At the GGA-PBEsol level, GaIn$_3$S$_3$Se (space group Pm) (remark: doubtful: it relaxed to a cell whose proportions differ from the given one's by over 8%) shows a theoretical widest gap near the Fermi level of 1.041 eV and a theoretical gap between filled and empty levels of 1.041 eV.
According to HSE, ordered CdSe$_{0.25}$Te$_{0.75}$ (space group P-4m2) has a theoretical widest gap near the Fermi level of 1.488 eV and a theoretical gap between filled and empty levels of 1.488 eV.
At the HSE level, a germanium-for-zinc substitution ($\mathrm{Ge_{Zn}}$) in N$_6$Zn (space group P1) (sublattice concentration 1/4) shows a theoretical widest gap near the Fermi level of 4.098 eV and a theoretical gap between filled and empty levels of 4.098 eV.
At the r2SCANh+SOC level, a neutral titanium-site vacancy ($\mathrm{V_{Ti}}$) in PtS$_3$SeTi (space group Cm) (supercell size: 36 atoms) (remark: doubtful) shows a theoretical widest gap near the Fermi level of 0.573 eV.
At the GW (G0W0 from r2SCAN) level, Cl substituting for Se (next to 1 Si and 1 Sn) in SnGe2SiSe8 (space group P2) (1 in 16) shows a theoretical widest gap near the Fermi level of 1.101 eV and a theoretical gap between filled and empty levels of 1.101 eV.
In experiments on undoped Li3TaO4 (C2/c), the smallest direct gap is 4.85 eV (diffuse reflectance). At the B1WC level, Pt substituting for Li (site 3 of 3) in β-Li3TaO4 (space group C2/c) (1 in 12) shows a theoretical widest gap near the Fermi level of 1.880 eV, a theoretical gap between filled and empty levels of 1.880 eV, a net spin moment of the cell of 1 μB and a largest spin moment on one atom of 0.687 μB.
According to HSE12, Al$_2$As$_2$Ga$_5$Sb$_5$ (space group P1) has a theoretical widest gap near the Fermi level of 1.083 eV and a theoretical gap between filled and empty levels of 1.083 eV.
According to optB88-vdW, an indium-for-thallium substitution ($\mathrm{In_{Tl}}$) in F$_6$GaHgTl (space group P312) (dopant: In, 25%) has a theoretical widest gap near the Fermi level of 2.203 eV and a theoretical gap between filled and empty levels of 2.203 eV.
According to DFT-LDA, a neutral chlorine-site vacancy ($\mathrm{V_{Cl}}$) in Cl$_2$FrK (space group R-3m) (supercell size: 28 atoms) has a theoretical widest gap near the Fermi level of 3.708 eV and a theoretical gap between filled and empty levels of 0.000 eV.
In the lab, undoped MgTe (phase not stated) shows a band gap of 3.49 eV. According to HSE, a beryllium-for-magnesium substitution ($\mathrm{Be_{Mg}}$) in NiAs-type MgTe (space group P6$_3$/mmc) (dopant: Be, 12.5%) has a theoretical widest gap near the Fermi level of 1.678 eV and a theoretical gap between filled and empty levels of 1.678 eV.
According to GW (G0W0 from r2SCAN), Ca$_2$N$_2$Sr (space group P-3m1) has a theoretical widest gap near the Fermi level of 2.523 eV and a theoretical gap between filled and empty levels of 2.523 eV.
At the DFT-LDA level, a sulfur-for-arsenic substitution ($\mathrm{S_{As}}$) (site 4 of 4) in ordered AlAs$_{0.75}$Sb$_{0.25}$ (space group Cm) (dopant: S, 4.17%) shows a theoretical widest gap near the Fermi level of 0.887 eV and a theoretical gap between filled and empty levels of 0.000 eV.
According to HSE, a carbon-for-phosphorus substitution ($\mathrm{C_{P}}$) (4-fold site) in P$_3$RbZn$_4$ (space group R-3m) (sublattice concentration 1/12) has a theoretical widest gap near the Fermi level of 1.067 eV and a theoretical gap between filled and empty levels of 0.000 eV.
According to r2SCAN0, an aluminum-for-gallium substitution ($\mathrm{Al_{Ga}}$) (site 3 of 4) in As$_5$Ga$_4$In$_4$P$_3$ (space group P3m1) (sublattice concentration 1/12) has a theoretical widest gap near the Fermi level of 1.548 eV and a theoretical gap between filled and empty levels of 1.548 eV.
At the HSE level, a neutral arsenic-site vacancy ($\mathrm{V_{As}}$) (next to 2 Al and 2 Ga) in AlAs$_3$BGa (space group Imm2) (supercell size: 54 atoms) shows a theoretical widest gap near the Fermi level of 0.685 eV and a theoretical gap between filled and empty levels of 0.000 eV.
According to B1WC, GeSb$_3$ScTe$_7$ (space group P3m1) has a theoretical widest gap near the Fermi level of 0.993 eV and a theoretical gap between filled and empty levels of 0.993 eV.